Task: estimate the r2SCAN result for Y2PdTe (space group R-3m).
Answer: ρ(300 K) 79.4 μΩ cm

Q: What does r2SCAN give for the niobium vanadium phosphide NbVP (space group Pnma, no. 62)?
A: The ρ(300 K) is 37.0 μΩ cm.

Q: What does r2SCAN give for Ti2NiAg (space group P4/mmm)?
A: The ρ(300 K) is 32.1 μΩ cm.

As measured, CuAl2 (I4/mcm) has a resistivity of 6.5 μΩ cm (295 K).
Q: What does PBEsol give for CuAl2 (space group P21/m)?
A: The ρ(300 K) is 6.3 μΩ cm.

Q: What does r2SCAN give for intermetallic Ir<sub>3</sub>Rh (space group Pm-3m, no. 221)?
A: The ρ(300 K) is 5.5 μΩ cm.

Task: estimate the r2SCAN result for intermetallic PrZn<sub>3</sub> (space group Pnma, no. 62).
Answer: ρ(300 K) 91.0 μΩ cm

Q: What does PBEsol give for intermetallic V<sub>3</sub>W<sub>2</sub>Al (space group P4/mmm, no. 123)?
A: The ρ(300 K) is 32.7 μΩ cm.

Q: What does r2SCAN give for Ca3Pd (space group Pnma)?
A: The ρ(300 K) is 26.0 μΩ cm.

Q: What does r2SCAN give for the yttrium iridium silicide YIrSi (space group Pnma, no. 62)?
A: The ρ(300 K) is 55.2 μΩ cm.

Task: estimate the PBEsol result for Sc<sub>2</sub>SeP (space group R-3m, no. 166).
Answer: ρ(300 K) 16.5 μΩ cm